Ni2Y5Te (I4/mcm, No. 140) / r²SCAN / nearest neighbours (Y–Ni): 2.86 Å / nearest neighbours (Y–Te): 3.29 Å
C9H12CuN4O4 (P-1, No. 2) / HSE / sizes of the largest moments within atomic spheres (Cu): 0.74 μB
Na2HfCl6 (R-3), at 300 K / r2SCAN+rVV10 / lattice thermal conductivity (a): 1.4 W/(m K) / lattice thermal conductivity (b): 1.4 W/(m K) / lattice thermal conductivity (c): 0.48 W/(m K)
Co2NiAs (Cmcm), double counting: fixed, bands: r2scan, kelvin: 600 / r2SCAN+DMFT at 600 K with a fixed double counting, paramagnetic / paramagnet's gap by DMFT: 0.0 eV / paramagnet's largest lasting local moment along one axis by DMFT: 0.47 μB / largest instantaneous local moment along one axis by DMFT: 1.51 μB
Bi4O7 (P-1, No. 2) / r²SCAN / computed band gap: 1.51 eV [expt.: band gap 1.89 eV (optical gap quoted from earlier work)]
Ca2NF (Fd-3m), interstitial F, in the growth that favours it most / r2SCAN with HSE06 band edges / formation energy with Fermi level at valence band top (charge -1): 1.37 eV
Pd2O3 (palladium(III) oxide) (Cmmm, No. 65) / r²SCAN / states at the Fermi level: 0.30 per eV per atom
MnCd4Se2Te3 (Imm2, No. 44) / GGA-PBEsol (remark: not the ground state) / elastic Debye temperature: 166.9 K
Y5Au2Sn (I4/mcm) / r²SCAN / resistivity times mean free path along worst axis: 32.6 ×10⁻¹⁶ Ω m²
Re3S4Br (P21/c) / r²SCAN / elastic constant (C44): 28.8 GPa / elastic constant (C55): 13.1 GPa / elastic constant (C66): 18.2 GPa / elastic constant (C15): 1.0 GPa / elastic constant (C25): -2.7 GPa / elastic constant (C35): -6.4 GPa
Mo3WTe6Se2 (P3m1, No. 156) / r2SCAN+rVV10 / energy above hull: 44 meV/atom / cohesive energy: 4.24 eV/atom / density: 7.94 g/cm³ / formation energy with spin-orbit coupling: -0.327 eV/atom
Sc2NiIr (Fm-3m) / r²SCAN / interband ε2 (0.5 eV): 32 / interband ε2 (0.75 eV): 51 / interband ε2 (1 eV): 34 / interband ε2 (1.25 eV): 20 / interband ε2 (1.5 eV): 12 / interband ε2 (2 eV): 8.0
rhombohedral lanthanum gallate (R-3c, No. 167), Zr-on-La substitution / HSE (remark: further charges may be stable) / transition level above valence band (+1/0): 4.77 eV / transition level below conduction band (+1/0): 0.70 eV
Mo2W3NbC3 (P3m1, No. 156), Mn-on-Nb substitution, 1 in 4 / HSE / substitution energy: 3.71 eV
Ag2YAsSe4 (P2/m, No. 10) / r²SCAN / formation energy: -0.71 eV per atom
NbCoGe (F-43m), at 300 K / r²SCAN / cubic forces at classical thermal displacements percent of harmonic: 11 / four phonon percent of heat carrying phonons scattering: 4 / tunnelling percent of conductivity: 0.00